First-principles data

vdW-DF2 run on spinel mercury chromium selenide finished: spin magnetic moment of Cr = 2.92 μB; vs experiment: ordered moment = 3 μB (for Cr, 2 K, saturation magnetization per Cr ion)